With PET-OMAD-S (machine-learned potential), we obtain for RuCoAl2 (space group P4/mmm) an elastic stiffness c44 of 128.8 GPa, a Hill-averaged Poisson ratio of 0.256, a polycrystalline longitudinal sound velocity of 6.838 km/s, a transverse wave speed cT in a polycrystalline solid of 3.914 km/s and an elastic-constant Debye temperature TD of 561.4 K.
With PET-OMAD-S (machine-learned potential), we obtain for tetragonal PbTiO3 (space group P4mm) (at 20 GPa) an elastic stiffness c44 of 105.6 GPa, a Hill-averaged Poisson ratio of 0.311, a polycrystalline longitudinal sound velocity of 6.614 km/s, a transverse wave speed cT in a polycrystalline solid of 3.462 km/s and an elastic-constant Debye temperature TD of 518.4 K. In experiments on PbTiO3 (P4mm) at ambient pressure, the C44 is 65.1 GPa (Brillouin scattering). In experiments on PbTiO3 (tetragonal perovskite, P4mm) at ambient pressure, the Poisson's ratio is 0.2. In experiments on PbTiO3 (P4mm) at ambient pressure, the Debye temperature is 337 K (polycrystal, calorimetric, specific heat).
Calculations on MgO (space group Fm-3m) with PBEsol yield an elastic stiffness c44 of 146.0 GPa, a Hill-averaged Poisson ratio of 0.187, a polycrystalline longitudinal sound velocity of 9.608 km/s, a transverse wave speed cT in a polycrystalline solid of 5.963 km/s and an elastic-constant Debye temperature TD of 929.8 K. In the lab, it shows a C44 of 148 GPa (single crystal, 298 K, adiabatic), a Poisson's ratio of 0.18 (rock salt, 293 K), a longitudinal speed of sound of 9.71 km/s (rock salt, polycrystal), a transverse speed of sound of 6.05 km/s (Voigt-Reuss-Hill average of measured elastic constants) and a Debye temperature of 942 K (periclase, 298 K, from elastic constants, from room-temperature elastic data).
Calculations on CsCl-type LiHg with PBEsol yield an elastic stiffness c44 of 32.52 GPa, a Hill-averaged Poisson ratio of 0.278, a polycrystalline longitudinal sound velocity of 2.612 km/s, a transverse wave speed cT in a polycrystalline solid of 1.448 km/s and an elastic-constant Debye temperature TD of 185.7 K.
Calculations on InAg2Sb (space group P-6m2) with PET-MAD-S 1.6 (machine-learned potential) yield an elastic stiffness c44 of 22.12 GPa and a Hill-averaged Poisson ratio of 0.434.
Calculations on NbRh3 (space group Pm-3m) with r²SCAN yield an elastic stiffness c44 of 192.6 GPa, a direction-averaged Drude plasma frequency of 5.716 eV, a mean ρ0 × λ over crystal directions of 9.608 10⁻¹⁶ Ω m², a Hill-averaged Poisson ratio of 0.258, a polycrystalline longitudinal sound velocity of 6.479 km/s and a transverse wave speed cT in a polycrystalline solid of 3.699 km/s.
With LDA, we obtain for Heusler ScCu2In (space group Fm-3m) an elastic stiffness c44 of 83.90 GPa, a Hill-averaged Poisson ratio of 0.306, a polycrystalline longitudinal sound velocity of 5.000 km/s, a transverse wave speed cT in a polycrystalline solid of 2.641 km/s and an elastic-constant Debye temperature TD of 354.5 K.
Calculations on W3Ni (space group Pm-3m) with PBEsol yield an elastic stiffness c44 of 163.6 GPa, a Hill-averaged Poisson ratio of 0.359, a polycrystalline longitudinal sound velocity of 4.866 km/s, a transverse wave speed cT in a polycrystalline solid of 2.279 km/s and an elastic-constant Debye temperature TD of 314.1 K.
Calculations on ScInN2 (space group R-3m) with PET-OMat-S (machine-learned potential) yield an elastic stiffness c44 of 74.32 GPa, a Hill-averaged Poisson ratio of 0.273, a polycrystalline longitudinal sound velocity of 6.899 km/s, a transverse wave speed cT in a polycrystalline solid of 3.856 km/s and an elastic-constant Debye temperature TD of 553.9 K.
Calculations on Ru (space group Fm-3m) with PBEsol yield an elastic stiffness c44 of 277.2 GPa, a Hill-averaged Poisson ratio of 0.246, a polycrystalline longitudinal sound velocity of 7.052 km/s, a transverse wave speed cT in a polycrystalline solid of 4.091 km/s and an elastic-constant Debye temperature TD of 569.4 K. In the lab, Ru (A3, P63/mmc) shows a Debye temperature of 580 K. In the lab, Ru (hcp, P63/mmc) shows a Poisson's ratio of 0.25 (298 K, annealed), a longitudinal speed of sound of 6530 m/s (293 K) and a transverse speed of sound of 3740 m/s.
Calculations on VCd3 (space group I4/mmm) with PET-OMat-S (machine-learned potential) (remark: doubtful: it relaxed to a cell whose proportions differ from the given one's by over 8%) yield an elastic stiffness c44 of 31.02 GPa, a Hill-averaged Poisson ratio of 0.373, a polycrystalline longitudinal sound velocity of 3.222 km/s, a transverse wave speed cT in a polycrystalline solid of 1.448 km/s and an elastic-constant Debye temperature TD of 178.3 K.
Calculations on TaWTi2 (space group Fm-3m) with PBEsol yield an elastic stiffness c44 of 43.28 GPa, a direction-averaged Drude plasma frequency of 7.793 eV, a mean ρ0 × λ over crystal directions of 3.878 10⁻¹⁶ Ω m², a Hill-averaged Poisson ratio of 0.404, a polycrystalline longitudinal sound velocity of 4.401 km/s and a transverse wave speed cT in a polycrystalline solid of 1.766 km/s.
With PET-MAD-S 1.6 (machine-learned potential), we obtain for Nb2TaCN2 (space group P3m1) an elastic stiffness c44 of 157.5 GPa, a Hill-averaged Poisson ratio of 0.215, a polycrystalline longitudinal sound velocity of 7.096 km/s, a transverse wave speed cT in a polycrystalline solid of 4.273 km/s and an elastic-constant Debye temperature TD of 630.4 K.
Calculations on AlB2N2P (space group I-4m2) with SevenNet-0 (machine-learned potential) (remark: doubtful: it relaxed to a cell whose proportions differ from the given one's by over 8%) yield an elastic stiffness c44 of 89.76 GPa, a Hill-averaged Poisson ratio of 0.312, an empirically predicted hardness HV of 12.59 GPa, a polycrystalline longitudinal sound velocity of 9.639 km/s, a transverse wave speed cT in a polycrystalline solid of 5.035 km/s and an elastic-constant Debye temperature TD of 804.6 K.